Calculated properties

crystal	symmetry	system	theory	result	experimental value
LiNbN$_{2}$	P2$_{1}$/m	-	PBEsol, harmonic	top-to-bottom frequency ratio of the lowest-lying gap in the PBEsol phonon spectrum (1 when there is no gap) 1; PBEsol zero-point energy 70.3 meV per atom; phonon entropy at 298 K calculated with the PBEsol functional 70.0 J/(mol K); vibrational heat capacity at 298 K from PBEsol harmonic phonon calculations 74.4 J/(mol K)	-
LiAgTe	F$\bar{4}$3m	element: Ag	PBEsol, harmonic	top-to-bottom frequency ratio of the lowest-lying gap in the PBEsol phonon spectrum (1 when there is no gap) 1.23; PBEsol zero-point energy 25.9 meV per atom; phonon entropy at 298 K calculated with the PBEsol functional 124.8 J/(mol K); vibrational heat capacity at 298 K from PBEsol harmonic phonon calculations 71.1 J/(mol K); average Ag vibrational frequency (PBEsol) 72 1/cm; Ag RMS thermal displacement per Cartesian direction at 298 K from PBEsol 0.169 Å	-
TaV$_{2}$B$_{6}$	R$\bar{3}$m	-	PET-OMAD-S (machine-learned potential)	average linear CTE at 300 K 5.246 10⁻⁶/K; heat-capacity-weighted average of the mode Grüneisen parameters at 300 K 1.285; C$_{p}$ at 300 K 142.02 J/(mol K); S(298.15 K) 114.30 J/(mol K)	-
chalcopyrite silver gallium telluride (AgGaTe2)	-	-	PET-OMAD-S (machine-learned potential)	average linear CTE at 300 K 8.538 10⁻⁶/K; heat-capacity-weighted average of the mode Grüneisen parameters at 300 K 0.882; C$_{p}$ at 300 K 97.24 J/(mol K); S(298.15 K) 178.04 J/(mol K)	linear thermal expansion coefficient = 4.2 10⁻⁶/K, standard entropy = 186.8 J/(mol K) (298 K, EMF)
rock-salt lithium fluoride (LiF)	-	-	r²SCAN+rVV10, quasi-harmonic to first order, at constant pressure, with the electrons' part, if any	r2SCAN-calculated heat capacity Cp at 300 K 42.2 J/(mol K)	heat capacity = 40.2 J/(mol K) (300 K)
NaCl-type scandium monosulfide (ScS)	-	-	PBEsol	average linear CTE at 300 K 12.19 10⁻⁶/K; heat-capacity-weighted average of the mode Grüneisen parameters at 300 K 1.837; C$_{p}$ at 300 K 46.34 J/(mol K); S(298.15 K) 53.08 J/(mol K)	-
Lu2Si2O7	C2/m	-	PET-OMAD-S (machine-learned potential)	minimum optical phonon frequency ω$_{min}$ at the Γ point (imaginary modes negative) 95.18 1/cm; average linear CTE at 300 K -1.818 10⁻⁶/K; heat-capacity-weighted average of the mode Grüneisen parameters at 300 K -0.325; C$_{p}$ at 300 K 195.8 J/(mol K); S(298.15 K) 207.8 J/(mol K)	linear thermal expansion coefficient = 5.4 10⁻⁶/K (polycrystal, 295 to 1523 K, dilatometry up to 1250 °C)
Zr$_{3}$Ti$_{2}$Sn$_{3}$C	P6$_{3}$/mcm	-	PET-MAD, by thermodynamic integration	melting temperature from a universal interatomic potential 2097 K; uMLIP-predicted latent heat of melting 374.4 kJ/mol; volume change on fusion calculated with a universal interatomic potential 9.7 %	-
ordered InAs$_{0.75}$Sb$_{0.25}$	P3m1	-	PET-OMAD-S (machine-learned potential)	minimum optical phonon frequency ω$_{min}$ at the Γ point (imaginary modes negative) 29.57 1/cm; average linear CTE at 300 K 4.334 10⁻⁶/K; basal-plane linear expansion coefficient α$_{⊥}$ at 300 K 5.921 10⁻⁶/K; linear thermal expansion coefficient parallel to the c axis at 300 K 1.159 10⁻⁶/K; heat-capacity-weighted average of the mode Grüneisen parameters at 300 K 0.479; C$_{p}$ at 300 K 47.96 J/(mol K)	-
AlB2-type TaB2	P6/mmm	-	PBEsol	average linear CTE at 300 K 6.025 10⁻⁶/K; heat-capacity-weighted average of the mode Grüneisen parameters at 300 K 1.888; C$_{p}$ at 300 K 50.28 J/(mol K); S(298.15 K) 47.40 J/(mol K)	linear thermal expansion coefficient = 8.2 10⁻⁶/K, heat capacity = 48.1 J/(mol K) (hexagonal, 298 K), standard entropy = 46 J/(mol K) (hexagonal, 298 K)
CaBGeH	P3m1	-	PET-OMAD-S (machine-learned potential)	S(298.15 K) 67.04 J/(mol K)	-
rock-salt lithium iodide (LiI)	-	-	PBEsol	average linear CTE at 300 K 45.70 10⁻⁶/K; heat-capacity-weighted average of the mode Grüneisen parameters at 300 K 2.018; C$_{p}$ at 300 K 51.76 J/(mol K); S(298.15 K) 82.74 J/(mol K)	linear thermal expansion coefficient = 59 10⁻⁶/K (NaCl structure, 298 K, dilatometer), Grüneisen parameter = 2.26 (rock salt, single crystal, 295 K, thermodynamic), heat capacity = 51 J/(mol K) (298 K), standard entropy = 86.8 J/(mol K) (298.15 K, evaluated compilation)
CsRbThBr$_{6}$	I$\bar{4}$	-	PET-MAD, harmonic (on a structure that the potential relaxed and DFT didn't)	upper edge divided by lower edge of the lowest-frequency gap in the phonon spectrum computed with a machine-learning force field (1 without a gap) 1.8; vibrational zero-point energy calculated with a machine learning force field 14.2 meV per atom; vibrational entropy at 298 K from a machine-learning potential 503.1 J/(mol K); constant-volume heat capacity C$_{V}$ at 298 K (MLIP, harmonic approximation) 220.5 J/(mol K)	-
Cs$_{4}$Pb$_{3}$F$_{10}$	Pc	-	a learned potential, harmonic, on a structure that the potential relaxed and DFT didn't	upper edge divided by lower edge of the lowest-frequency gap in the phonon spectrum computed with a machine-learning force field (1 without a gap) 1; vibrational zero-point energy calculated with a machine learning force field 25.2 meV per atom; vibrational entropy at 298 K from a machine-learning potential 734 J/(mol K)	-
ordered Cs$_{0.75}$Rb$_{0.25}$Br	Pm$\bar{3}$m	-	PET-OMAD-S (machine-learned potential)	average linear CTE at 300 K 39.26 10⁻⁶/K; heat-capacity-weighted average of the mode Grüneisen parameters at 300 K 1.613; C$_{p}$ at 300 K 52.34 J/(mol K); S(298.15 K) 116.52 J/(mol K)	-
Al$_{2}$PN	P$\bar{4}$m2	-	PET-OMAD-S (machine-learned potential)	minimum optical phonon frequency ω$_{min}$ at the Γ point (imaginary modes negative) 211.6 1/cm; average linear CTE at 300 K 6.021 10⁻⁶/K; heat-capacity-weighted average of the mode Grüneisen parameters at 300 K 1.048; C$_{p}$ at 300 K 75.80 J/(mol K); S(298.15 K) 66.28 J/(mol K)	-